CsCl-type ruthenium monosilicide (under biaxial strain of +2% in the (001) plane) was studied in r²SCAN, where its lowest zone-center optical phonon frequency (negative if imaginary) equals 206.8 1/cm.
Within r²SCAN, AgCuSn₂ (space group P-3m1) is found to have a lowest zone-center optical phonon frequency (negative if imaginary) of 89.36 1/cm.
sodium hexafluoroantimonate (space group Fm-3m) (under an applied pressure of 5 GPa) was studied in GGA-PBEsol, where its Voigt–Reuss–Hill shear modulus equals 14.63 GPa, its VRH Young's modulus equals 40.34 GPa, its c11 equals 141.6 GPa, its c12 equals 12.46 GPa and its c44 equals 1.53 GPa.
−2%-strained GaAs with one Sn atom knocked off its site was studied in VASP (LDA), where its critical electron energy for knock-on displacement equals 490 keV, its Frenkel pair formation energy equals 5.23 eV, its barrier for return to the original site equals 0.871 eV and its relaxation volume of the pair equals -5.23 Å³.
ZnInGaS4 (space group R3m) (start: r²SCAN) was studied in GW (G0W0@r2SCAN), where its calculated band gap equals 1.21 eV.
Within GGA-PBEsol, BaAlSi (space group P-6m2) is found to have an elastic Debye temperature θ_D of 344.6 K.
tricobalt phosphide (space group I-4) was studied in GGA-PBE, where its maximum local moment m_max equals 1.41 μ_B, its μ_0M_s equals 0.78 T, its magnitude of the spin polarisation P at the Fermi energy equals 55 % and its energy advantage of parallel spin alignment over the best alternative arrangement equals 25 meV per magnetic atom.
RuPtBe2 (space group Fm-3m) was studied in a learned potential, on a structure that the potential relaxed and DFT didn't, where its volume after relaxation with a machine-learning interatomic potential instead of DFT equals 10.77 Å3/atom, its MLFF formation energy E_form of the MLFF-optimised structure without DFT re-optimisation equals -0.510 eV atom⁻¹ and its ML-potential decomposition energy (negative if stable, structure relaxed by the potential and not by DFT) equals 59 meV per atom.
SrF2 (space group Pnma) was studied in HSE, where its calculated minimum direct energy gap equals 9.31 eV and its ρ equals 4.65 g/cm³. As measured, SrF2 (Fm-3m) has a density of 4.24 g/cm³ (theoretical full density).
Tl₂Al₂Sb₂O₇ (space group P-3m1) was studied in HSE, where its magnetization M equals 0.00 Bohr magnetons per atom.
Ta₂CAs (space group P6₃/mmc) was studied in r²SCAN, where its K_0 equals 224 GPa.
Within r²SCAN, CuAu₃S₂ (space group P-1) (remark: the crystal is unstable) is found to have an energy liberated on incorporation of O₂ of 3.44 eV per molecule.
the PdNiInSb(100) surface (space group Pmn2₁) (d_slab = 7.3 Å) was studied in GGA-PBEsol, where its DOS within ~0.2 eV of E_F equals 0.440 states/eV per atom.
the CdZn₂Te₃(100) surface (space group I-4m2) (d_slab = 4.4 Å) was studied in GGA-PBEsol, where its surface IP equals 5.29 eV.
Within r²SCAN, YbBe₂Si₂ (space group C2/m) is found to have a ρ_ph(300 K) along the best-conducting direction (r2SCAN) of 16.84 μΩ-cm, a ratio of the largest to the smallest principal resistivity calculated with r2SCAN of 1.64, an electron-phonon resistivity at 77 K in the Ziman approximation of 2.39 μΩ-cm and a temperature coefficient of the phonon-limited resistivity at 300 K in r2SCAN of 0.413 % per K.
Within HSE, calcium magnesium nitride (space group P-3m1) is found to have a calculated band gap of 3.26 eV. As measured, it has a band gap of 3.2 eV (trigonal P-3m1, powder, 300 K, diffuse reflectance).
Within DFT-LDA, NiAs-type PtSn (under an applied pressure of 2 GPa) (remark: without LO-TO splitting) is found to have a maximum zone-center phonon frequency (no LO-TO splitting) of 202 1/cm.
Within r²SCAN, Pb₆O(BO₃)₃F (space group Pbcm) is found to have a ρ of 7.32 g/cm³, an E_hull (compound itself excluded from the hull) of 2 meV per atom and an atomization energy per atom of 5.13 eV atom⁻¹.
Within r²SCAN, BaMgAsH (space group P4/nmm) is found to have a magnetization M of 0.00 Bohr magnetons per atom.
Within GGA-PBE, aluminum arsenate (space group P2₁/c) is found to have a ρ of 4.91 g/cm³ and an atomization energy per atom of 5.06 eV atom⁻¹. When AlAsO4 (P3121) is measured, the density is 3.25 g/cm³.
Li₄FeCr₃O₈ (space group P-4m2) was studied in r2SCAN+U, where its ρ equals 4.42 g/cm³ and its E_hull (compound itself excluded from the hull) equals 27 meV per atom.
Within PET-OMat-S (machine-learned potential), InAl₂P₂As (space group P3m1) is found to have a K_0 of 69 GPa.
potassium chloride was studied in GGA-PBEsol, where its Poisson's ratio (Voigt–Reuss–Hill average) equals 0.273, its v_L (polycrystal) equals 3.968 km/s, its transverse elastic wave velocity in the polycrystal equals 2.219 km/s and its elastic Debye temperature θ_D equals 235.4 K. Measurements on KCl (Fm-3m) find a Poisson's ratio of 0.29 (rocksalt), a longitudinal speed of sound of 3.933 km/s (rock salt, 295 K, Hill average from single-crystal elastic constants, ultrasonic pulse), a transverse speed of sound of 2.19 km/s (300 K, isotropic average from single-crystal constants) and a Debye temperature of 227 K (from elastic constants at ordinary temperatures).
Rb₂PbO₃ (space group Cmc2₁) was studied in HSE, where its magnetization M equals 0.00 Bohr magnetons per atom.